{"formula": "PtHfSi", "sg": "Pnma, orthorhombic", "experiment": "a = 6.544, b = 3.88, c = 7.5 Å (X-ray diffraction, on the paper's own axes)", "xc": "GGA-PBEsol", "ρ [g/cm^3]": 14.12, "mean NN distance [Å]": 2.546, "lattice constant a [Å]": 6.519, "lattice parameter b [Å]": 3.867, "unit cell dimension c [Å]": 7.496, "mean bond length between the Hf site and its 15 nearest neighbours [Å]": 3.018}
{"formula": "Cs₂HF", "sg": "P4/mmm, tetragonal", "xc": "GGA-PBEsol", "cell volume per atom [Å^3/atom]": 28}
{"formula": "γ-molybdenum monocarbide", "xc": "GGA-PBEsol", "cell volume per atom [Å^3/atom]": 10}
{"formula": "MgCaK₂F₆", "sg": "Fm3̄m, cubic", "xc": "r²SCAN", "remark": "doubtful", "hole effective mass mh* harmonically averaged over directions [mₑ]": 3.307}